{"formula": "Y2FeNi9", "sg": "Immm", "xc": "r2SCAN", "volume [Å^3/atom]": 13}
{"formula": "AuHg4", "sg": "I4/m", "xc": "HSE06", "volume [Å^3/atom]": 24}
{"formula": "Zr2TiNi2Pd2As4", "sg": "Pm", "xc": "r2SCAN", "volume [Å^3/atom]": 16}
{"formula": "ordered ScAs0.5Sb0.5", "sg": "R-3m", "xc": "SevenNet-l3i5 (machine-learned potential)", "volume [Å^3/atom]": 23}
{"formula": "RbBrCl2", "sg": "R-3m", "case": "+2% isotropic strain within the (0001) plane", "xc": "LDA", "volume [Å^3/atom]": 28}
{"formula": "La6Sb3As2P", "sg": "C2/m", "xc": "r2SCAN+rVV10", "volume [Å^3/atom]": 32}
{"formula": "Y2In2Se5S", "sg": "Cm", "case": "-4.5% strain applied along the [001] axis", "xc": "HSE06+D3(BJ)", "volume [Å^3/atom]": 26}
{"formula": "K3AlF6", "sg": "Fm-3m", "xc": "r2SCAN+rVV10", "volume [Å^3/atom]": 15}
{"formula": "Sr3InO", "sg": "Pm-3m", "case": "-2% biaxial strain in the (001) plane", "xc": "AM05", "volume [Å^3/atom]": 27}
{"formula": "spinel cadmium indate", "case": "P = 8 GPa", "xc": "HSE06", "volume [Å^3/atom]": 13, "experiment": "CdIn2O4 (Fd-3m) at ambient pressure: volume 13.75 Å³/atom (diffraction)"}
{"formula": "Ga2GeSe", "sg": "I-42d", "case": "P = 4 GPa", "xc": "PBEsol+D3(BJ)", "volume [Å^3/atom]": 22}
{"formula": "β-lithium vanadyl arsenate", "xc": "r2SCAN+U", "volume [Å^3/atom]": 11, "experiment": "volume 11.39 Å³/atom (diffraction)"}
{"formula": "Fe6WO12", "sg": "R-3", "xc": "r2SCAN", "volume [Å^3/atom]": 12}
{"formula": "Mg2HfPt9", "sg": "P4/mmm", "xc": "r2SCAN", "volume [Å^3/atom]": 15}
{"formula": "TlCaMnBr5", "sg": "C2/c", "xc": "r2SCAN+U+rVV10", "volume [Å^3/atom]": 34}
{"formula": "Y4Ni3Pd", "sg": "Pmm2", "xc": "r2SCAN", "volume [Å^3/atom]": 21}
{"formula": "La2MgIr3As4", "sg": "P-4m2", "xc": "r2SCAN", "volume [Å^3/atom]": 19}
{"formula": "FePd2Cu", "sg": "P4/mmm", "case": "-1.5% strain applied along the [001] axis", "xc": "rev-vdW-DF2", "volume [Å^3/atom]": 13}
{"formula": "Cd8SeS3Te4", "sg": "Pm", "case": "P = 2 GPa", "xc": "PET-MAD-S 1.6 (machine-learned potential)", "volume [Å^3/atom]": 29}
{"formula": "AgCdF3", "sg": "Pm-3m", "xc": "PET-OMat-S (machine-learned potential)", "volume [Å^3/atom]": 17}
{"formula": "SrLaSn4", "sg": "P2/m", "xc": "BEEF-vdW", "remark": "doubtful: it relaxed to a cell whose proportions differ from the given one's by over 8%", "volume [Å^3/atom]": 33}
{"formula": "RbLiHfF6", "sg": "P312", "xc": "PET-MAD-S 1.6 (machine-learned potential)", "volume [Å^3/atom]": 17}
{"formula": "Ca3Pd4Sn7", "sg": "C2/m", "xc": "r2SCAN", "volume [Å^3/atom]": 23}
{"formula": "La3YO", "sg": "Pm-3m", "case": "at 1 GPa", "xc": "HSE06", "volume [Å^3/atom]": 28}